Simulation summary

compound & space group & case & theory & result & experiment \\
\hline
AlMnF$_{5}$ & Cmcm & - & r2SCAN+U & ΔE$_{hull}$ 12 meV/atom; mass density 3.47 g cm⁻³ & AlMnF5 (Ama2): density = 3.52 g/cm³ (pycnometry) \\
Sc$_{2}$SbS & Pmmn & - & optB88-vdW & average volume per atom 22.0 Å³/atom & - \\
In$_{2}$TiMg & P4/mmm & - & r²SCAN & average volume per atom 20.3 Å³/atom & - \\
ZnCoPO$_{5}$H & P-1 & - & r2SCAN+U & ΔE$_{hull}$ 0.0 meV/atom; mass density 3.70 g cm⁻³ & - \\
Cu3PSe4 & I-42m & at 300 K & r²SCAN & median mean free path (MFP) of heat-conducting phonons 110 nm; median v$_{g}$ of heat-carrying phonons 2.5 km s⁻¹; median lifetime of heat-carrying phonons 39 ps & - \\
MnLi$_{4}$H$_{6}$ & Im-3m & - & r²SCAN & principal EFG component V$_{zz}$ at the Li site -0.36 ×10²¹ V/m²; Li quadrupolar asymmetry parameter η$_{Q}$ 0.08; magnitude of the Li quadrupole coupling constant 0.349 MHz; highest Li NQR frequency 0.175 MHz; principal EFG component V$_{zz}$ at the Mn site -9.15 ×10²¹ V/m²; Mn quadrupolar asymmetry parameter η$_{Q}$ 0.21 & - \\
C10H8O4 & P-1 & - & r2SCAN+rVV10 & average volume per atom 9.7 Å³/atom & volume = 10.34 Å³/atom (173 K, diffraction) \\
MgZnO2 & Pna21 & - & r²SCAN & Fröhlich coupling constant α for electrons 1.15; polaron binding energy for electrons 90 meV; electron polaron effective mass 0.39 m_e; hole Fröhlich coupling constant 3.57; stabilisation energy of the hole polaron 289 meV; hole-polaron mass m$_{pol}$ 8.4 m_e & - \\
3R-MoSeS & R3m & at 300 K & r2SCAN+rVV10 & 100 × F$_{cubic}$/F$_{harmonic}$ at classical thermal displacements 12; 100 × τ$_{4ph}$⁻¹/τ$_{total}$⁻¹ for heat-carrying modes 2; wave-like tunneling share of κ$_{L}$ in percent 0.00 & - \\
Na4Sc3InS8 & R-3m & - & r²SCAN & electron effective mass m* 0.39 m_e & - \\
t-Na$_{3}$SbS$_{4}$ & - & - & revPBE & average volume per atom 25.8 Å³/atom & volume = 23.39 Å³/atom (diffraction) \\
Sr3BeO4 & Pbcm & (100) surface & r2SCAN+rVV10 & surface IP 4.51 eV & - \\